Q: What does vdW-DF-cx give for Ru2ScKO6 (P4/mmm) (3 GPa)?
A: The mean atomic volume is 11.3 Å^3/atom.

Q: What does r2SCAN give for VScSi (Pnma)?
A: The absolute value of the nuclear quadrupole coupling constant of vanadium is 2.97 MHz, the position of the highest-frequency peak in the vanadium NQR spectrum is 0.634 MHz, the principal component of the electric field gradient at the silicon site is -0.77 ×10²¹ V/m² and the electric field gradient asymmetry η at the silicon nucleus is 0.52.

Task: estimate the r2SCAN result for YRuZn4 (F-43m).
Answer: C11 204 GPa, C12 80.4 GPa and C44 65.4 GPa

Task: estimate the a hybrid's calculation of manganese's light (HSE06 ΔSCF on r2SCAN+U's structure, scaled to measurement) result for CaZnF4 (I41/a).
Answer: Mn²⁺ emission energy 2.347 eV